Calculated properties

hybrid DFT (HSE06) gives KAgYCl5 (space group C2/c) a calculated min. direct gap of 5.01 eV and a calculated SOC-corrected band gap of 4.98 eV.

hybrid DFT (HSE06) predicts that In3VO7 (space group Cmcm) has a calculated min. direct gap of 2.80 eV and a calculated SOC-corrected band gap of 2.65 eV.

hybrid DFT (HSE06) gives GdVO3 (space group P-1) a calculated min. direct gap of 2.96 eV.

GW (G0W0@r2SCAN) predicts that Sr4Ta2O9 (space group P6_3/m) has a calculated min. direct gap of 6.82 eV, a QP renormalization factor Z_VBM of 0.77, a quasiparticle residue at the bottom of the conduction band of 0.83, a calculated SOC-corrected band gap of 6.70 eV and a calculated smallest direct gap including spin–orbit coupling (SOC) of 6.79 eV. In experiments on Sr4Ta2O9 (cubic), the band gap is 4.81 eV (powder).

hybrid DFT (HSE06) predicts that Rb2SnSeS2 (space group C2/m) has a calculated min. direct gap of 3.14 eV, a calculated SOC-corrected band gap of 3.00 eV and a calculated smallest direct gap including spin–orbit coupling (SOC) of 3.07 eV.

hybrid DFT (HSE06) predicts that SrSnGeO5 (space group C2/c) has a calculated min. direct gap of 4.42 eV, a calculated SOC-corrected band gap of 4.35 eV and a calculated smallest direct gap including spin–orbit coupling (SOC) of 4.42 eV.

DD-r2SCANH with spin-orbit coupling gives chalcopyrite CuInS2 (space group I-42d) (on the r2SCAN structure) a calculated min. direct gap of 1.05 eV. As measured, CuInS2 (I-42d) has a band gap of 1.54 eV (direct).

hybrid DFT (HSE06) predicts that β-gallium monosulfide (space group P6_3/mmc) has a calculated min. direct gap of 2.71 eV and a calculated SOC-corrected band gap of 2.40 eV. Experiment gives it a smallest direct gap of 3.05 eV and a band gap of 2.5 eV.

hybrid DFT (HSE06) predicts that C22H32Cl2Cu2N6O10 (space group P-1) has a calculated min. direct gap of 3.23 eV.

hybrid DFT (HSE06) predicts that ordered Ga0.75Al0.25N (space group P-43m) has a calculated min. direct gap of 3.63 eV and a calculated SOC-corrected band gap of 3.62 eV. When Ga0.75Al0.25N (alloy, amorphous) is measured, the optical gap is 4.1 eV (film, from transmission cutoff near 300 nm, UV-visible transmission). When Ga0.75Al0.25N (alloy, P63mc) is measured, the band gap is 3.95 eV (film, 106 nm, 300 K, spectroscopic ellipsometry).

hybrid DFT (HSE06) predicts that CrSnO(BO3) (space group Pnma) has a calculated min. direct gap of 3.33 eV and a calculated SOC-corrected band gap of 3.31 eV.

hybrid DFT (HSE06) predicts that Cs2RbPaF8 (space group I-4m2) has a calculated min. direct gap of 6.76 eV, a calculated SOC-corrected band gap of 6.55 eV and a calculated smallest direct gap including spin–orbit coupling (SOC) of 6.55 eV.